First-principles data

Formula; Space group; Case; experimental value; Functional; Remark; Result
BaAgSi; P213; -; -; DFT-r2SCAN; -; "plasma energy 1.50 eV; rms Fermi velocity ⟨v_F²⟩^(1/2) 2.57 ×10⁵ m/s; product of resistivity and mean free path 60.4 ×10⁻¹⁶ Ω m²"
Dy6Ni2Sn; Immm; -; -; DFT-r2SCAN; -; "R(450 nm) 50 %; R(550 nm) 51 %; R(633 nm) 54 %; R(650 nm) 55 %"
SRO (SrRuO₃); C2/c; -; SrRuO3 (Pnma): plasma energy = 3.41 eV (film, Drude-Lorentz fit to ellipsometry); DFT-r2SCAN; -; "plasma energy 1.02 eV; rms Fermi velocity ⟨v_F²⟩^(1/2) 1.29 ×10⁵ m/s; product of resistivity and mean free path 68.6 ×10⁻¹⁶ Ω m²; lowest plasma frequency ωp 0.30 eV; ħω_p (max) 1.70 eV; product of bulk resistivity and mean free path (ρ0λ) along the optimal axis 26.0 ×10⁻¹⁶ Ω m²"
silver copper niobium selenide (AgCu₂NbSe₄); P4̄2m; -; -; r2SCAN + spin-orbit coupling; -; S (undoped, τ ∝ 1/DOS, 900 K) 136 μV K⁻¹
barium lanthanum oxide (BaLa₂O₄); Pnma; oxygen vacancy (V_O), on the 4c site with fractional coordinates (0.49, 0.25, 0.28); -; r2SCAN with HSE06 band edges; further charges may be stable; "unpaired-spin count for q = +2 0.00; unpaired-spin count for q = +1 1; unpaired-spin count for q = 0 0.00"
Mn4Pt15Al; P4/mmm; -; -; DFT-r2SCAN; -; "Pt–Al nearest-neighbor distance 2.74 Å; NN Pt–Pt separation 2.74 Å; Mn–Pt nearest-neighbor distance 2.76 Å"
palladium gold boride (Pd₁₂AuB₄); Im3̄; -; -; DFT-r2SCAN; -; "elastic shear modulus 27.9 GPa; elastic modulus 79.2 GPa; Poisson's ratio σ 0.42; density 10.7 g/cm^3; bulk modulus B 164 GPa; A^U 6.0"
Er₆CsCI₁₂; R3̄; -; -; DFT-HSE06; 4f moments left out; "largest absolute integrated magnetization in any C atomic sphere 0.17 μ_B; largest absolute integrated magnetization in any Er atomic sphere 0.14 μ_B"